We ran r²SCAN on LaAg4Cd7 [I41/a, #88] and found that its modulus of rigidity is 16 GPa and its tensile modulus is 45 GPa.
When CsCl-type CsBr [Pm-3m] is calculated with r2SCAN+rVV10, the modulus of rigidity is 11.2 GPa, the tensile modulus is 27.8 GPa, the Poisson's coefficient ν is 0.24, the crystal density is 4.57 g/cm3, the inverse volume compressibility is 18.1 GPa and the universal anisotropy is 0.00. Experimentally, it has a shear modulus of 8.9 GPa (polycrystal, 293 K, Hill average computed from single-crystal elastic constants), a Young's modulus of 22 GPa, a Poisson's ratio of 0.27, a density of 4.46 g/cm³ (single crystal, 298 K) and a bulk modulus of 15.93 GPa (CsCl structure, 293 K, adiabatic, ultrasonic pulse).
We ran r²SCAN on Ca2Mg [I4/mmm, #139] and found that its modulus of rigidity is 13.5 GPa, its tensile modulus is 33.8 GPa, its Poisson's coefficient ν is 0.25, its crystal density is 1.63 g/cm3, its inverse volume compressibility is 22.9 GPa and its universal anisotropy is 2.5.
When Mg2FeIr5B2 [P4/mbm, #127] is calculated with r²SCAN, the modulus of rigidity is 121 GPa, the tensile modulus is 311 GPa, the Poisson's coefficient ν is 0.28, the crystal density is 14.1 g/cm3, the inverse volume compressibility is 238 GPa and the universal anisotropy is 0.09.
We ran r²SCAN on MgPt2Si2 [C2/m] and found that its modulus of rigidity is 60 GPa and its tensile modulus is 158 GPa.
When Gd2ZnTiO6 [P21/c] is calculated with r²SCAN, the modulus of rigidity is 77 GPa and the tensile modulus is 202 GPa.
We ran r²SCAN on Zr3CoAl3Si2 [P-62m] and found that its modulus of rigidity is 83.7 GPa, its tensile modulus is 208 GPa, its Poisson's coefficient ν is 0.24, its crystal density is 5.27 g/cm3, its inverse volume compressibility is 136 GPa and its universal anisotropy is 0.44.
When Cu2GeTeS2 [Cc, #9] is calculated with r²SCAN, the modulus of rigidity is 33 GPa and the tensile modulus is 85 GPa.
When RhIrO4 [I41md, #109] is calculated with r²SCAN, the modulus of rigidity is 106 GPa, the tensile modulus is 283 GPa, the Poisson's coefficient ν is 0.33, the crystal density is 9.47 g/cm3, the inverse volume compressibility is 275 GPa and the universal anisotropy is 3.0.
We ran r²SCAN on BaTiS3 [Cc, #9] and found that its modulus of rigidity is 19.0 GPa, its tensile modulus is 49.3 GPa, its Poisson's coefficient ν is 0.30, its crystal density is 3.94 g/cm3, its inverse volume compressibility is 37.4 GPa and its universal anisotropy is 2.6. Experiment gives BaTiS3 (P63/mmc) a bulk modulus of 55.4 GPa (powder, synchrotron XRD in a diamond anvil cell).
When fcc Ir is calculated with r²SCAN, the modulus of rigidity is 239 GPa and the tensile modulus is 593 GPa. In the lab, Ir (Fm-3m) shows a shear modulus of 209.7 GPa and a Young's modulus of 530 GPa (fcc, 298 K, annealed).
When Li3AlGeO5 [Pna21, #33] is calculated with r²SCAN, the modulus of rigidity is 51.8 GPa, the tensile modulus is 129 GPa, the Poisson's coefficient ν is 0.25, the crystal density is 3.22 g/cm3, the inverse volume compressibility is 85.2 GPa and the universal anisotropy is 0.05.
We ran r2SCAN+U on AlMoO3 [C2/c, #15] and found that its modulus of rigidity is 52 GPa and its tensile modulus is 141 GPa.
When FeRh6Ga5 [Cmmm, #65] is calculated with r²SCAN, the modulus of rigidity is 83.5 GPa, the tensile modulus is 222 GPa, the Poisson's coefficient ν is 0.33, the crystal density is 10.5 g/cm3, the inverse volume compressibility is 215 GPa and the universal anisotropy is 0.16.
When ZrNb(PO4)3 [R3c] is calculated with r²SCAN, the modulus of rigidity is 39.6 GPa, the tensile modulus is 104 GPa, the Poisson's coefficient ν is 0.32, the crystal density is 3.09 g/cm3, the inverse volume compressibility is 72.7 GPa and the universal anisotropy is 2.7.
When Ca2Ir3AlSi4 [P-4m2, #115] is calculated with r²SCAN, the modulus of rigidity is 43.1 GPa, the tensile modulus is 117 GPa, the Poisson's coefficient ν is 0.36, the crystal density is 7.79 g/cm3, the inverse volume compressibility is 140 GPa and the universal anisotropy is 0.46.
When WFe4Pt [F-43m, #216] is calculated with r²SCAN, the modulus of rigidity is 100 GPa, the tensile modulus is 258 GPa, the Poisson's coefficient ν is 0.29, the crystal density is 13.2 g/cm3, the inverse volume compressibility is 205 GPa and the universal anisotropy is 0.55.
When Ba2InTaO6 [Fm-3m, #225] is calculated with r2SCAN+rVV10, the modulus of rigidity is 92 GPa and the tensile modulus is 233 GPa.
We ran r²SCAN on ScW15Rh48 [Fmm2, #42] and found that its modulus of rigidity is 148 GPa and its tensile modulus is 381 GPa.
When RhAsP [P21/c, #14] is calculated with r²SCAN, the modulus of rigidity is 103 GPa, the tensile modulus is 255 GPa, the Poisson's coefficient ν is 0.24, the crystal density is 7.12 g/cm3, the inverse volume compressibility is 160 GPa and the universal anisotropy is 0.60.
When TaCuSn2 [P4/nmm] is calculated with r²SCAN, the modulus of rigidity is 44.1 GPa, the tensile modulus is 118 GPa, the Poisson's coefficient ν is 0.34, the crystal density is 10.8 g/cm3 and the inverse volume compressibility is 126 GPa.
When Ba3ZnRuIrO9 [P-3m1, #164] is calculated with r²SCAN, the modulus of rigidity is 49.4 GPa, the tensile modulus is 130 GPa, the Poisson's coefficient ν is 0.32, the crystal density is 7.37 g/cm3, the inverse volume compressibility is 119 GPa and the universal anisotropy is 0.32.
When Y3Pd5 [P-62m, #189] is calculated with r2SCAN+rVV10, the modulus of rigidity is 31 GPa and the tensile modulus is 84 GPa.
We ran r²SCAN on Cu3CrTe3S [R3m, #160] and found that its modulus of rigidity is 17.2 GPa, its tensile modulus is 44.1 GPa, its Poisson's coefficient ν is 0.29, its crystal density is 5.66 g/cm3, its inverse volume compressibility is 34.0 GPa and its universal anisotropy is 0.14.
We ran r²SCAN on In2Si2O7 [Fd-3m, #227] and found that its modulus of rigidity is 109 GPa, its tensile modulus is 287 GPa, its Poisson's coefficient ν is 0.32, its crystal density is 6.30 g/cm3, its inverse volume compressibility is 263 GPa and its universal anisotropy is 0.42. As measured, In2Si2O7 (C2/m) has a density of 5112 kg/m³.
When InSe3 [P1] is calculated with r2SCAN+rVV10, the modulus of rigidity is 7.3 GPa, the tensile modulus is 19.5 GPa, the Poisson's coefficient ν is 0.34, the crystal density is 5.17 g/cm3, the inverse volume compressibility is 18.3 GPa and the universal anisotropy is 9.6.
We ran r2SCAN+rVV10 on CdZn3Sn4N8 [P-4] and found that its modulus of rigidity is 61 GPa and its tensile modulus is 162 GPa.
When ScMgIrPt [P4mm, #99] is calculated with r²SCAN, the modulus of rigidity is 73.5 GPa, the tensile modulus is 190 GPa, the Poisson's coefficient ν is 0.30, the crystal density is 11.8 g/cm3, the inverse volume compressibility is 155 GPa and the universal anisotropy is 0.26.
When Zn12Sn5Si7N24 [C2] is calculated with r²SCAN, the modulus of rigidity is 97 GPa and the tensile modulus is 247 GPa.
When GdRhSi3 [I4mm, #107] is calculated with r²SCAN, the modulus of rigidity is 61.7 GPa, the tensile modulus is 160 GPa, the Poisson's coefficient ν is 0.29, the crystal density is 6.73 g/cm3, the inverse volume compressibility is 128 GPa and the universal anisotropy is 0.06.
We ran r²SCAN on GdPdTl [P-62m, #189] and found that its modulus of rigidity is 30.3 GPa, its tensile modulus is 81.8 GPa, its Poisson's coefficient ν is 0.35, its crystal density is 11.5 g/cm3, its inverse volume compressibility is 88.5 GPa and its universal anisotropy is 0.70.
When CsIrPtSiAs [Imm2] is calculated with PBEsol, the modulus of rigidity is 38 GPa and the tensile modulus is 93 GPa.